First-principles data

Within r2SCAN+rVV10, copper zinc silicon sulfide (Cu2ZnSiS4) (Pmn21) is found to have a shear modulus of elasticity of 38 GPa and an elastic modulus of 100 GPa.

Indium substituting for tin complexed with sodium substituting for tin (InSn–NaSn) in alpha-tin monoxide (P4/nmm) was studied in HSE06, where its spin magnetic moment in the 0 charge state equals 0 Bohr magnetons and its spin magnetic moment in the -2 charge state equals 0 Bohr magnetons.

Within GGA-PBEsol, In2O3 (Pnnm) is found to have a wavenumber of the lowest-lying optical phonon at the Brillouin zone centre (negative if imaginary) of -122.5 cm-1.

Within HSE06, zinc hexafluorozirconate (ZnZrF6) (R-3) (-0.8% uniaxial strain along [0001]) is found to have a calculated energy band gap of 8.8 eV.

Within HSE06, the (001) surface of C22H18CuN10O14S4 (P-1) (ending in H (out of COH) over half a plane of C, H (out of NH), NH, half a plane of C, N (out of ON), H, H (out of OH) and H, from the bulk band edges) is found to have a surface electron affinity of 4.2 eV.

Within r2SCAN+rVV10, As2Ba6NP (P21/c) is found to have a linear pressure coefficient of Eg of 12.1 meV/GPa, a calculated derivative of the band gap with respect to ln V of -0.42 eV, a calculated change in the smallest direct energy gap per unit volumetric strain of -0.42 eV and an inverse volume compressibility of 34.9 GPa.

Within HSE06, L12 NiPt3 (Pm-3m) (remark: doubtful) is found to have a wavenumber of the lowest-lying optical phonon at the Brillouin zone centre (negative if imaginary) of 116.7 cm-1.

Measurements on TlSbTe2 (R-3m) find a volume of 32.93 Å³/atom (diffraction). Within r2SCAN+rVV10, thallium antimony telluride (TlSbTe2) (R-3m) is found to have an atomic volume of 33 Å³/atom.